Calculated properties

C₁₀H₁₆N₂O₇ (P1) was studied in r²SCAN+rVV10 shifted to the HSE06 gap, where its refractive index at long wavelengths equals 1.64, its electronic permittivity equals 2.71, its refractive index at 589 nm equals 1.68, its birefringence at long wavelengths equals 0.183, its birefringence at 589 nm equals 0.213 and its Abbe number equals 28.
Within r²SCAN shifted to the HSE06 gap, K₃TlLa₂O₆ (C2/m) is found to have a refractive index at long wavelengths of 1.94, an electronic permittivity of 3.78, a refractive index at 589 nm of 2.01, a birefringence at long wavelengths of 0.120, a birefringence at 589 nm of 0.140 and a Abbe number of 18.
Within r²SCAN+U shifted to the HSE06 gap, CdCrF5 (C2/c) is found to have a refractive index at long wavelengths of 1.53, an electronic permittivity of 2.33, a refractive index at 589 nm of 1.54, a birefringence at long wavelengths of 0.043, a birefringence at 589 nm of 0.046 and a Abbe number of 63.
Within r²SCAN shifted to the HSE06 gap, K₂AuO₂ (I4/mmm) is found to have a refractive index at long wavelengths of 2.06, an electronic permittivity of 4.24, a refractive index at 589 nm of 1.73, a birefringence at long wavelengths of 0.633, a birefringence at 589 nm of 0.957 and an onset of direct absorption at 1 per μm of 1.73 eV.
C₂₈H₂₆N₂Te₂ (P1̄) was studied in r²SCAN+rVV10 shifted to the HSE06 gap, where its refractive index at long wavelengths equals 2.01, its electronic permittivity equals 4.05, its refractive index at 589 nm equals 2.28, its birefringence at long wavelengths equals 0.444, its birefringence at 589 nm equals 0.881 and its onset of direct absorption at 1 per μm equals 1.95 eV.
C₄H₆O₂S₄ (P1̄) was studied in r²SCAN+rVV10 shifted to the HSE06 gap, where its refractive index at long wavelengths equals 1.90, its electronic permittivity equals 3.60, its refractive index at 589 nm equals 1.94, its birefringence at long wavelengths equals 0.210, its birefringence at 589 nm equals 0.225 and its Abbe number equals 26.
Within r²SCAN shifted to the HSE06 gap, Li₃SbS₃ (lithium thioantimonite) (Pna2₁) is found to have a refractive index at long wavelengths of 2.32, an electronic permittivity of 5.38, a refractive index at 589 nm of 2.47, a birefringence at long wavelengths of 0.195, a birefringence at 589 nm of 0.238 and a Abbe number of 11.
C₁₃H₁₀BrN₃O₂ (P1̄) was studied in r²SCAN+rVV10 shifted to the HSE06 gap, where its refractive index at long wavelengths equals 1.88, its electronic permittivity equals 3.52, its refractive index at 589 nm equals 1.96, its birefringence at long wavelengths equals 0.620, its birefringence at 589 nm equals 0.746 and its Abbe number equals 13.
Within r²SCAN shifted to the HSE06 gap, Ba₂PtF₆ (Cmce) is found to have a refractive index at long wavelengths of 1.58, an electronic permittivity of 2.51, a refractive index at 589 nm of 1.60, a birefringence at long wavelengths of 0.003, a birefringence at 589 nm of 0.003 and a Abbe number of 63.
Within r²SCAN+U shifted to the HSE06 gap, NiV₃O₈ (P1) is found to have a refractive index at long wavelengths of 2.45, an electronic permittivity of 6.00, a refractive index at 589 nm of 2.70, a birefringence at long wavelengths of 0.330, a birefringence at 589 nm of 0.492 and an onset of direct absorption at 1 per μm of 2.34 eV.
Experiment gives TeO2 (P41212) a refractive index of 2.26 (at 633 nm), an electronic permittivity of 5.38 (alpha, tetragonal paratellurite, single crystal, along c, 300 K, FT-IR reflectance) and a size of the birefringence of 0.16 (paratellurite, single crystal, at 589 nm). α-TeO2 (P41212) was studied in r²SCAN shifted to the HSE06 gap, where its refractive index at long wavelengths equals 2.21, its electronic permittivity equals 4.86, its refractive index at 589 nm equals 2.29, its birefringence at long wavelengths equals 0.115, its birefringence at 589 nm equals 0.126 and its Abbe number equals 20.
Within r²SCAN shifted to the HSE06 gap, Cs2CdSnO4 (I-4) is found to have a refractive index at long wavelengths of 1.83, an electronic permittivity of 3.35, a refractive index at 589 nm of 1.88, a birefringence at long wavelengths of 0.041, a birefringence at 589 nm of 0.041 and a Abbe number of 21.
Within r²SCAN shifted to the HSE06 gap, BaSr₂WN₄ (Pbca) is found to have a refractive index at long wavelengths of 2.26, an electronic permittivity of 5.10, a refractive index at 589 nm of 2.37, a birefringence at long wavelengths of 0.045, a birefringence at 589 nm of 0.052 and a Abbe number of 15.
Within r²SCAN+rVV10 shifted to the HSE06 gap, BaH₂At (Fmmm) is found to have a refractive index at long wavelengths of 2.01, an electronic permittivity of 4.03, a refractive index at 589 nm of 2.08, a birefringence at long wavelengths of 0.050, a birefringence at 589 nm of 0.045 and a Abbe number of 18.
Within r²SCAN+rVV10 shifted to the HSE06 gap, UHSeS (R3m) is found to have a refractive index at long wavelengths of 3.12, an electronic permittivity of 9.72, a refractive index at 589 nm of 3.13, a birefringence at long wavelengths of 0.591, a birefringence at 589 nm of 0.192 and an onset of direct absorption at 1 per μm of 1.90 eV.
Within r²SCAN shifted to the HSE06 gap, K₂LiGaAs₂ (Cmce) is found to have a refractive index at long wavelengths of 2.73, an electronic permittivity of 7.45, a refractive index at 589 nm of 3.27, a birefringence at long wavelengths of 0.213, a birefringence at 589 nm of 0.232 and an onset of direct absorption at 1 per μm of 1.69 eV.